DFT results

Experimentally, MoSe2 (bilayer, P63/mmc) has a highest zone-centre phonon of 354 cm⁻¹ (few layers, 2 layers, 4 K, near-resonant Raman). MoSe2 in P31m was studied in r²SCAN+rVV10 (remark: without LO-TO splitting), where its highest phonon wavenumber at q = 0 (without LO–TO splitting) equals 350 cm-1. Within r2SCAN, Ir₄Ba₃Ge₄ in #217 is found to have a formation energy per atom of -0.6 eV per atom. Within r2SCAN, BiTl in #221 is found to have a solar-weighted absorptance of a planar surface of 22 %, a LSPR quality factor −ε′/ε″ (λ = 250 nm) of 1.51, a reflectance R at λ = 250 nm of 66 %, a T_vis (daylight, 10 nm thick film) of 22 %, a polarised reflectance contrast ΔR at 250 nm of 0 points and a principal plasma energy ratio ħω_p,mid/ħω_p,max of 1. Within r2SCAN, MnNiSr₂O₆ in #164 is found to have a net spin moment of 0.0 Bohr magnetons per atom.